First-principles data

At the r2SCAN level, Sr2Cu2IrO5 (space group Pnnm) shows a mean atomic volume of 14 Å³ per atom.
At the r2SCAN+U level, Ca3V2O7 (space group Cmc2_1) shows a mean atomic volume of 12 Å³ per atom.
At the r2SCAN level, Zr5Ti3N8 (space group R-3m) shows a mean atomic volume of 11 Å³ per atom.
At the r2SCAN level, LaHfNO2 (space group Imma) (at 2.5 GPa) shows a mean atomic volume of 14 Å³ per atom.
According to r2SCAN, η-Mn3N2 (space group I4/mmm) (opposite spins on successive (110) layers) has a mean atomic volume of 11 Å³ per atom.
According to r2SCAN+rVV10, C20H8Br2O2 (space group P2_1/c) has a mean atomic volume of 11 Å³ per atom. Measurements on it find a volume of 11.60 Å³/atom (300 K, diffraction).
According to PET-OMat-S (machine-learned potential), Ru2CuAl6 (space group C2/c) (-1.5% uniaxial strain along [010]) has a mean atomic volume of 17 Å³ per atom.
According to r2SCAN+rVV10, RbLiWS4 (space group P2_1/m) has a mean atomic volume of 27 Å³ per atom.
According to PET-OMAD-S+D3(BJ) (machine-learned potential), KAuCl4 (space group P2_1/c) has a mean atomic volume of 25 Å³ per atom. When it is measured, the volume is 27.61 Å³/atom (diffraction).
At the SevenNet-l3i5 (machine-learned potential) level, Mn5FePt2Ni8 (space group P-1) (ε_biax = -1% in the (001) plane) shows a mean atomic volume of 12 Å³ per atom.
At the r2SCAN+rVV10 level, Rb3Ac3NpSe8 (space group R-3m) shows a mean atomic volume of 37 Å³ per atom.
According to r2SCAN, Ni3RhIr2 (space group Fddd) has a mean atomic volume of 12 Å³ per atom.